Lattice constant a, by material and method

gamma-brass Co2Zn11. Calculations give 8.787 Å with PBEsol. Measurements give 8.965 Å (single crystal, 293 K, single-crystal X-ray diffraction).

Ca2FeO3Cl (P4/nmm). Calculations give 3.805 Å with PBE+D3(BJ), 3.825 Å with r2SCAN+D3(BJ) and 3.836 Å with r²SCAN. Measurements give 3.839 Å and 3.848 Å (diffraction).

EuOI (P4/nmm). Calculations give 4.003 Å with rev-vdW-DF2 and 4.033 Å with rVV10. In the lab it is 3.993 Å.

RbClO3 (R3m). Calculations give 6.005 Å with PBEsol, 6.033 Å with HSE06 and 5.877 Å with LDA. Experiment gives 6.089 Å and 6.092 Å (KBrO3 type).

PrMn2Ge2 (I4/mmm). Calculations give 3.946 Å with PBEsol. Measurements give 4.117 Å (ThCr2Si2 type, powder, X-ray diffraction) and 4.123 Å.

pyrite-type MnSe2 (Pa-3). Calculations give 6.565 Å with B3LYP, 6.406 Å with r²SCAN and 6.452 Å with HSE06. Measurements give 6.42 Å (pyrite), 6.417 Å (pyrite) and 6.43 Å (cubic).

GdOBr (P4/nmm). Calculations give 3.892 Å with PBE+D3(BJ) and 3.854 Å with PBEsol. In the lab it is 3.895 Å.

double perovskite Ba2FeMoO6 (Fm-3m). Calculations give 8.069 Å with r²SCAN, 8.043 Å with PBEsol and 8.131 Å with PBE. Measurements give 8.06 Å (double perovskite), 8.075 Å (298 K) and 8.07 Å (cubic double perovskite).